Computed values

formula	symmetry	theory	mean Grüneisen parameter at 300 K	heat capacity at constant pressure at 300 K [J/(mol K)]	entropy at 298.15 K [J/(mol K)]	measured
beta-O7Si2Y2	No. 12	DFT-PBEsol	0.211	190.4	186.9	-
Cd4Te3Se	P-43m	DFT-PBEsol	0.514	194.72	371.60	-
thortveitite-type Cd2O7V2	-	DFT (r2SCAN)	0.452	208.3	250.1	heat capacity = 223 J/(mol K) (320 K, differential scanning calorimetry)
Cu2Ga2TeSe3	C2	DFT (r2SCAN)	1.075	191.60	297.92	-
Lu6In2O	Fm-3m	DFT (r2SCAN)	1.484	225.99	396.18	-